Cs3EuAlTe4 (space group C2)
functional: DFT (PBE)
energy of formation: -1.03 eV per atom

RbMgSb (space group P4/nmm)
functional: r2SCAN meta-GGA
energy of formation: -0.74 eV per atom

tetragonal palladium sulfide (space group P4₂/mmc, No. 131)
functional: PET-OMAD-S (machine-learned potential)
energy of formation: -0.41 eV per atom
lab value: PdS (P42/m): formation enthalpy = -0.389 eV/atom

tetragonal ThLa₂O₄Te (space group P4/mmm, No. 123)
functional: r2SCAN meta-GGA
theoretical least direct gap: 2.47 eV

rhombohedral Ti₂CN (space group R3m, No. 160), using the Hf₂CN cell parameters
functional: DFT (PBEsol)
resistivity from phonons at 300 K (in the basal plane): 29.32 μΩ cm
resistivity from phonons at 300 K (along c): 28.06 μΩ cm
electron-phonon coupling constant λ: 0.375
electrons' mean free path at 300 K: 5.151 nm

cubic boron arsenide, +3% biaxial strain parallel to (001)
functional: DFT (PBEsol)
volume: 14.2 Å³ per atom
lab value: unstrained BAs (F-43m): volume = 13.63 Å³/atom (diffraction)

trigonal Bi₂Mg₂LiNa (space group P3̄m1, No. 164)
functional: HSE06 hybrid DFT
theoretical least direct gap: 0.72 eV

CdSnO3, (0001) film, about 15 Å thick (on the ordered crystal's own axes), with Mg for the outermost Cd
functional: DFT-LDA
electron affinity: 4.71 eV

monoclinic LiOH·H₂O (space group P2, No. 3), compare: structure
functional: DFT-LDA
volume in LDA: 6.14 Å³ per atom
formation energy in LDA: -1.464 eV per atom
lab value: LiH3O2 (C2/m): volume = 7.59 Å³/atom (diffraction); LiOH(H2O) (C2/m): formation enthalpy = -188.77 kcal/mol (single crystal, 298 K)

Cu2Zn (space group Immm)
functional: r2SCAN meta-GGA
density: 8.81 g/cm³
energy above competing phases: 8 meV/atom
cohesive energy: 3.17 eV/atom
states at Fermi level: 0.27 per eV per atom

tetragonal AgLuS₂ (space group I4₁md, No. 109)
functional: r2SCAN meta-GGA
electronic permittivity: 6.98
lowest optical vibration: 15 cm⁻¹
highest vibration at Γ, with the longitudinal shift: 317 cm⁻¹
frequency of Ag in step with its own copies: 56 cm⁻¹

hexagonal Zr₂CTe (space group P6₃/mmc, No. 194)
functional: DFT (PBEsol)
phonon-limited resistivity at 300 K along the best direction: 13.51 μΩ cm
ratio of the highest to the lowest resistivity by direction: 1.36
phonon-limited resistivity at 77 K by Ziman's formula: 1.47 μΩ cm
rise of the phonon-limited resistivity with temperature at 300 K: 0.43 % per K
Drude lifetime of the electrons at 300 K: 28.9 fs
plasma energy in PBEsol: 3.38 eV

MgWP2 (space group R-3m)
functional: r2SCAN+rVV10
net moment: 0.00 μB per atom

cubic cesium hydride (space group Pm3̄m, No. 221)
functional: DD-RSH-CAM with spin-orbit coupling
theoretical excess of the least direct gap over the band gap by DD-RSH-CAM: 0.00 eV

cubic Be₂NiMn (space group Fm3̄m, No. 225)
functional: r2SCAN meta-GGA
energy of formation: -0.30 eV per atom

monoclinic Ti₅Se₈ (space group C2/m, No. 12)
functional: r2SCAN+D4
volume: 20.7 Å³ per atom

tetragonal CrBaRbF₅ (space group I4/mmm, No. 139)
functional: r2SCAN+U+rVV10
net moment: 0.00 μB per atom

monoclinic RuCs₂H₅ (space group Cm, No. 8)
functional: HSE06 hybrid DFT
theoretical least direct gap: 2.48 eV

WC-type NbN (space group P-6m2), +2% uniaxial strain along [11-20], other dimensions held
functional: CHGNet 0.3.0 (machine-learned potential)
energy relative to the unstrained cell: 6.901 meV/atom
uniaxial stress, positive in tension: 8.518 GPa

CrF4 (space group I41md), element: Cr
functional: r2SCAN+U+V
mean U by linear response in r2SCAN: 5.44 eV
mean V to the ligands by linear response in r2SCAN: 0.93 eV

Nb3Pd8In7 (space group P4/mmm)
functional: r2SCAN, for the best-conducting or the mean polarisation
remark: above a zero of ε1 at 4.21 eV that is too damped to count
energy of the lowest plasmon for the best-conducting or the mean polarisation: 12.25 eV

rhombohedral SnGaIr₃S₂ (space group R3̄m, No. 166)
functional: r2SCAN meta-GGA
energy of formation: -0.34 eV per atom

orthorhombic NiCuKO₂ (space group Cmcm, No. 63)
functional: PBE+U
largest spin moment on one atom: 1.280 μB

1T-HfSe2 (space group P-3m1), sheet, 2 layers
functional: optB88-vdW
cleavage energy: 0.40 J/m²

orthorhombic LiCrC₂N₄ (space group Pnnm, No. 58)
functional: DFT (PBE)
density: 2.79 g/cm³
energy above competing phases: 60 meV/atom
cohesive energy: 5.60 eV/atom

triclinic Mn₄O₇ (space group P1̄, No. 2), double counting: following, kelvin: 600
functional: PBEsol+DMFT at 600 K, paramagnetic
gap of the paramagnet by DMFT: 0.9 eV
paramagnet's largest lasting local moment along one axis by DMFT: 3.9 μB
largest instantaneous local moment along one axis by DMFT: 3.95 μB

hexagonal WCdN₂ (space group P6₃/mmc, No. 194)
functional: r2SCAN meta-GGA
density: 11.89 g/cm³
energy above competing phases: 171 meV/atom
cohesive energy: 4.84 eV/atom
states at Fermi level: 0.10 per eV per atom

hexagonal Al₆Be₃Ni₂Sr (space group P6/mmm, No. 191)
functional: DFT (PBE)
volume: 15.4 Å³ per atom

monoclinic thallium difluorophosphate (space group P2₁/m, No. 11)
functional: rev-vdW-DF2
density: 4.77 g/cm³
energy above competing phases: 3 meV/atom

Se center in Al₄₈N₄₈ at +1.8% lattice strain
functional: HSE (32% exact exchange) with Kumagai-Oba charge correction
(+/−) depth: 0.277 eV
optical ionisation energy: 1.19 eV

cubic cobalt aluminide (space group P2₁3, No. 198), using the PtAl cell parameters
functional: r2SCAN meta-GGA
net moment: 0.55 μB per atom

tetragonal Rh₂Ru₂NdB₄ (space group P4̄, No. 81)
functional: DFT (PBEsol)
density: 8.91 g/cm³
states at Fermi level: 0.56 per eV per atom